Simulation summary

DFT-PBE gives KCu2CrCl6 (space group R-3) a crystal density of 2.76 g/cm^3, a decomposition energy (negative if stable) of 20 meV per atom and a cohesion energy of 3.11 eV per atom. DFT (r2SCAN) predicts that ErCr4Al8 (space group I4/mmm) (remark: 4f moments left out) has a maximum local magnetic moment of 2.86 μ_B, a saturation magnetization of 0.00 T, a magnitude of the spin polarization at the Fermi level of 0.0 % and an E(lowest non-FM order) − E(FM) of -405 meV per magnetic atom. PBEsol+D3 gives the InGaSb2 (11-20) surface (space group P3m1) (thickness t = 4.5 Å) a calculated smallest valence-to-conduction band gap at the same k-point of 1.384 eV. Experimentally, bulk Ga0.5In0.5Sb (alloy, F-43m) has a band gap of 0.43 eV. DFT-PBE gives Li2CeN2 (space group P-3m1) a calculated bandgap of 1.2 eV. DFT-PBEsol predicts that infinite-layer CaCuO2 (at p = 20 GPa) has a lowest q = 0 optical phonon frequency ν_opt (minus sign if imaginary) of 153.8 1/cm, an ab-plane electron-phonon resistivity at 300 K of 2.769 μΩ cm, a phonon-limited resistivity along the c axis at 300 K of 99.03 μΩ cm, an EPC constant λ of 0.093 and an electron mean free path λ (300 K) of 42.86 nm. r2SCAN+rVV10 predicts that Rb2Ac3AsS4 (space group P63/mmc) has a crystal density of 5.35 g/cm^3, a decomposition energy (negative if stable) of 39 meV per atom and a cohesion energy of 4.92 eV per atom. DFT (r2SCAN) gives Cs2CuF4 (space group Cmce) (remark: the magnetic order is undecided) a magnetic moment per atom of 0.1 μ_B/atom. SCAN predicts that PbTiCSn (space group P3m1) (remark: doubtful: it includes the strain energy of another functional's geometry) has a formation energy from the elements of 0.5 eV per atom. DFT (r2SCAN) predicts that LaMoO3 (space group R-3c) has a calculated bandgap of 1.5 eV. DFT (r2SCAN) predicts that ZrMo3 (space group Pm-3n) has a crystal density of 9.07 g/cm^3, a decomposition energy (negative if stable) of 354 meV per atom, a cohesion energy of 5.39 eV per atom and a density of states at the Fermi level of 1.01 per eV per atom. r2SCAN+rVV10 gives SrP2O6 (space group P21/c) a volume of 14 A^3/atom. hybrid DFT (HSE06) predicts that AlBP2 (space group R3m) (-2% uniaxial deformation along [11-20]) has a calculated bandgap of 0.9 eV. DFT-PBE gives the CeTh3 (110) surface (space group Pm-3m) a work function of 3.1 eV. DFT-PBE predicts that VSe (space group P63/mmc) (remark: not the ground state) has a volume of 18 A^3/atom. Experiment gives VSe (P63/mmc) a volume of 16.59 Å³/atom (diffraction). r2SCAN+rVV10 predicts that Li2BeF4 (space group I4/m) has a magnetic moment per atom of 0.0 μ_B/atom. rSCAN gives GaBP2 (space group P-4m2) a calculated smallest valence-to-conduction band gap at the same k-point of 0.970 eV. r2SCAN+rVV10, for the best-conducting or the mean polarisation predicts that CaNiSi (space group Pnma) has a first plasmon energy E_p (best-conducting or mean polarisation) of 15.21 eV. r2SCAN+rVV10 gives Sr3NbAs3O (space group Pnma) a formation energy from the elements of -1.7 eV per atom. DFT (r2SCAN) predicts that Na2MnCl4 (space group Pbam) has a calculated minimum vertical gap between the valence and conduction bands of 3.74 eV. DFT-PBEsol gives ScAlN2 (space group P4/mmm) an elastic constant C33 of 404.7 GPa, an elastic constant C44 of 201.4 GPa, a ν_H of 0.190, a longitudinal acoustic velocity (polycrystalline average) of 10.54 km s⁻¹, a shear sound speed (polycrystalline) of 6.527 km s⁻¹ and a Θ_D (elastic) of 996.3 K. r2SCAN+D3(BJ) predicts that wurtzite BP ((0001) plane strained biaxially by +2%) has a calculated smallest valence-to-conduction band gap at the same k-point of 2.808 eV. Experimentally, BP (F-43m) has a smallest direct gap of 4.25 eV (film, photo- and electroreflectance). DFT-PBE gives CeRu5Al4 (space group C2/m) a formation energy from the elements of -0.6 eV per atom. G0W0 with spin-orbit coupling gives scheelite-type KIO4 a calculated bandgap of 5.8 eV. hybrid DFT (HSE06) predicts that HgF2 (space group P-6m2) has a calculated bandgap of 1.9 eV.